Calculated properties

tetragonal Mg$_{2}$PtO$_{4}$ [I$\bar{4}$2d], ion: Mn2+
functional: a hybrid's calculation of manganese's light (HSE06 ΔSCF on r2SCAN+U's structure, scaled to measurement)
energy of Mn²⁺'s emission: 2.29 eV

tetragonal MgBeF$_{4}$ [I4$_{1}$/amd]
functional: a hybrid's calculation of manganese's light (HSE06 ΔSCF on r2SCAN+U's structure, scaled to measurement)
energy of Mn²⁺'s emission: 2.44 eV

rhombohedral SrMgSn$_{2}$O$_{6}$ [R$\bar{3}$]
functional: a hybrid's calculation of manganese's light (HSE06 ΔSCF on r2SCAN+U's structure, scaled to measurement)
energy of Mn²⁺'s emission: 2.06 eV

cubic calcium gallate [Fd$\bar{3}$m]
functional: a hybrid's calculation of manganese's light (HSE06 ΔSCF on r2SCAN+U's structure, scaled to measurement)
energy of Mn²⁺'s emission: 2.38 eV

rhombohedral CdClF [R$\bar{3}$m]
functional: a hybrid's calculation of manganese's light (HSE06 ΔSCF on r2SCAN+U's structure, scaled to measurement)
energy of Mn²⁺'s emission: 2.161 eV